Simulation summary

## orthorhombic barium cerium indium selenide Ba2CeInSe5 (Cmc21)
r2SCAN+rVV10 results
magnetic moment: 0.1 Bohr magnetons per atom

## orthorhombic Sc-Cd-Sn compound ScCdSn (Cmmm)
r2SCAN results
mean Sc Bader volume: 13.0 Å³
mean Cd Bader volume: 22.8 Å³
mean Sn Bader volume: 30.5 Å³

## monoclinic lead phosphide PbP7 (P21/c)
HSE06 + SOC results
relaxation-time-normalized electrical conductivity of the undoped crystal along its most conductive axis at 600 K: 0.00011 ×10¹⁸ per Ω m s
relaxation-time-normalized electrical conductivity of the undoped crystal along its most conductive axis at 900 K: 0.011 ×10¹⁸ per Ω m s
undoped electrical conductivity normalised by relaxation time τ (second principal axis, 600 K): 6e-05 ×10¹⁸ per Ω m s
undoped electrical conductivity normalised by relaxation time τ (second principal axis, 900 K): 0.0050 ×10¹⁸ per Ω m s
undoped electrical conductivity over relaxation time along the third principal axis at 600 K: 1.9e-05 ×10¹⁸ per Ω m s
undoped electrical conductivity over relaxation time along the third principal axis at 900 K: 0.0016 ×10¹⁸ per Ω m s

## K2CdSnBr6 (R3)
PET-OMAD-S (machine-learned potential) results
bulk modulus K: 24 GPa

## monoclinic La2W3O12 (lanthanum(III) tungstate) (C2/c), mobile electrons
r2SCAN + SOC results
S at carrier concentration 1e+18 cm⁻³ and T = 600 K: -676 μV K⁻¹
S at carrier concentration 1e+19 cm⁻³ and T = 600 K: -477 μV K⁻¹
S at carrier concentration 1e+20 cm⁻³ and T = 600 K: -281 μV K⁻¹
S at carrier concentration 1e+21 cm⁻³ and T = 600 K: -98 μV K⁻¹

## triclinic bismuth niobium oxide Bi7Nb3O18 (P1), vacancy on the oxygen sublattice (VO), site 1a at 0.31 0.47 0.93
DD-RSH-CAM results
remark: further charges may be stable
ε(2+/0) − Ev: 3.01 eV
Ec − ε(2+/0): 0.83 eV

## tetragonal Eu-Ag-Ga compound Eu2AgGa7 (P-4m2)
r2SCAN results
bulk resistivity times mean free path along the axis where the product is largest: 38.8 ×10⁻¹⁶ Ω m²

## cubic ordered InAs0.25P0.75 (P-43m)
r2SCAN+rVV10 results
Pugh's ductility index (B/G): 2.09
longitudinal wave speed cL: 4.72 km s⁻¹
S-wave velocity VS: 2.55 km s⁻¹
Debye sound velocity vD: 2.85 km s⁻¹
T_Debye: 286 K
minimum lattice thermal conductivity: 0.62 W/m·K

## 1T-niobium diselenide (P-3m1)
BEEF-vdW results
V/N: 23 A^3/atom
lab value: NbSe2 (P-6m2): volume = 21.56 Å³/atom (diffraction)

## orthorhombic As1 Bi1 S3 (Pnma)
r2SCAN + SOC results
remark: The undoped crystal's own electrons and holes change the coefficient by 10 μV/K or more up to 10¹⁹ per cm³ at 900 K, and the second set's often at heavier doping and lower temperature too. Those values hang on the gap, and on giving electrons and holes the same relaxation time. r2SCAN usually makes a gap too narrow. HSE06 gives these bands a gap of 1.29 eV
600 K thermoelectric power (TEP) without doping: -453 μV K⁻¹
900 K thermoelectric power (TEP) without doping: -292 μV K⁻¹

## orthorhombic Sr-In compound SrIn2 (Imma)
TM results
V/N: 29 A^3/atom

## rhombohedral aluminum boride Al3B5 (R-3m)
r2SCAN results
formation energy from the elements: 0.1 eV/atom

## orthorhombic lanthanum zinc germanide La2Zn3Ge (Pmm2)
r2SCAN results
mean La Bader volume: 24.4 Å³
mean Zn Bader volume: 21.8 Å³
mean Ge Bader volume: 26.5 Å³

## tetragonal Hf-Pd-Cu compound HfPdCu (I4mm)
r2SCAN results
bulk modulus K: 164 GPa

## trigonal lead magnesium osmium oxide PbMgOsO6 (P312)
r2SCAN results
mean Pb Bader volume: 19.9 Å³
mean Mg Bader volume: 4.5 Å³
mean Os Bader volume: 9.0 Å³
mean O Bader volume: 14.1 Å³

## orthorhombic BiSbSe3 (Pnma), Se vacancy, site 4c at 0.21 0.25 0.3, in the growth that favours it most
r2SCAN+rVV10 with HSE06 band edges results
remark: further charges may be stable
formation energy (EF = Eg/2): 0.45 eV